At the PBEsol+DMFT level, ZrTiPd in P4/nmm shows an electronic specific-heat coefficient γ of 7.890 mJ/(mol K²).
At the PBEsol+DMFT level, the (001) surface of layered perovskite Sr2RuO4 in I4/mmm (19.0 Å film) shows an electronic specific-heat coefficient γ of 18.823 mJ/(mol K²).
According to PBEsol+DMFT, Ge2NbSi4W2 in Fmm2 has an electronic specific-heat coefficient γ of 6.255 mJ/(mol K²).
At the PBEsol+DMFT level, Co7Ni2Cu in P3m1 shows an electronic specific-heat coefficient γ of 131.2 mJ/(mol K²).
At the PBEsol+DMFT level, LaNiSn in P4/nmm shows an electronic specific-heat coefficient γ of 4.395 mJ/(mol K²). In the lab, LaNiSn (Pnma) shows a Sommerfeld coefficient of 11.4 mJ/(mol K²) (at low temperatures, from the heat capacity).
According to PBEsol+DMFT, MgO4V2 in Cmcm (remark: not the ground state) has an electronic specific-heat coefficient γ of 74.55 mJ/(mol K²).
At the PBEsol+DMFT level, the (1 0 0) facet of NV8 in P42/mnm (film thickness 4.3 Å) shows an electronic specific-heat coefficient γ of 53.775 mJ/(mol K²).
At the PBEsol+DMFT level, AgGaTi2 in Fm-3m shows an electronic specific-heat coefficient γ of 2.944 mJ/(mol K²).
At the PBEsol+DMFT level, CoNiPt6 in P4/mmm shows an electronic specific-heat coefficient γ of 106.96 mJ/(mol K²).
According to PBEsol+DMFT, HfNi3 in Pm-3m has an electronic specific-heat coefficient γ of 4.636 mJ/(mol K²).
At the PBEsol+DMFT level, GaNV6 in R-3 shows an electronic specific-heat coefficient γ of 29.744 mJ/(mol K²).
According to PBEsol+DMFT, Al5Ru3 in Cmm2 has an electronic specific-heat coefficient γ of 6.440 mJ/(mol K²).
According to PBEsol+DMFT, BiVZn in I4/mmm has an electronic specific-heat coefficient γ of 6.864 mJ/(mol K²).
At the PBEsol+DMFT level, AlCuNi2 in Pmmm shows an electronic specific-heat coefficient γ of 4.296 mJ/(mol K²).
According to PBEsol+DMFT, FeNb2S6 in Cc has an electronic specific-heat coefficient γ of 28.485 mJ/(mol K²).
At the PBEsol+DMFT level, CoCuO3 in C2/m shows an electronic specific-heat coefficient γ of 22.695 mJ/(mol K²).
According to PBEsol+DMFT, Zr2CoRuSi2 in C2/m has an electronic specific-heat coefficient γ of 9.354 mJ/(mol K²).
At the PBEsol+DMFT level, Al3Pt2Ru in P4/mmm shows an electronic specific-heat coefficient γ of 3.342 mJ/(mol K²).
According to PBEsol+DMFT, 1T-VSe2 in P-3m1 (+1.5% shear strain between [1-100] and [11-20]) has an electronic specific-heat coefficient γ of 12.021 mJ/(mol K²).
According to PBEsol+DMFT, Sc4PdPt2Ga in R-3m has an electronic specific-heat coefficient γ of 11.656 mJ/(mol K²).
According to PBEsol+DMFT, PtRh3 in Pm-3m has an electronic specific-heat coefficient γ of 16.936 mJ/(mol K²).
According to PBEsol+DMFT, AlCoNbNi in F-43m (-1.5% biaxial strain parallel to (001)) has an electronic specific-heat coefficient γ of 18.556 mJ/(mol K²).
According to PBEsol+DMFT, O6Ru2Sr in P-31m has an electronic specific-heat coefficient γ of 9.396 mJ/(mol K²).
According to PBEsol+DMFT, the (001) surface of Ba2NbO4 in I4/mmm (6.6 Å film) has an electronic specific-heat coefficient γ of 13.748 mJ/(mol K²).
At the PBEsol+DMFT level, NiPZn in P4/nmm shows an electronic specific-heat coefficient γ of 3.000 mJ/(mol K²).
At the PBEsol+DMFT level, Ba2Nb5O9 in P4/mmm (+2% biaxial strain parallel to (001)) shows an electronic specific-heat coefficient γ of 10.29 mJ/(mol K²).
At the PBEsol+DMFT level, Pt4V in I4/m shows an electronic specific-heat coefficient γ of 17.880 mJ/(mol K²).
At the PBEsol+DMFT level, distrontium cuprate (Sr2CuO3) in Immm (remark: doubtful: the run may have ended in a false, metastable or unconverged electronic or spin state) shows an electronic specific-heat coefficient γ of 2.730 mJ/(mol K²).
According to PBEsol+DMFT, AlGaNi2 in Fm-3m has an electronic specific-heat coefficient γ of 4.188 mJ/(mol K²).
At the PBEsol+DMFT level, the (1 0 0) facet of Co2NiRh in I4/mmm (film thickness 3.6 Å) shows an electronic specific-heat coefficient γ of 150.52 mJ/(mol K²).
At the PBEsol+DMFT level, CCrTa in P3m1 shows an electronic specific-heat coefficient γ of 3.720 mJ/(mol K²).
According to PBEsol+DMFT, Fe2MnNb3 in P4/mmm has an electronic specific-heat coefficient γ of 46.062 mJ/(mol K²).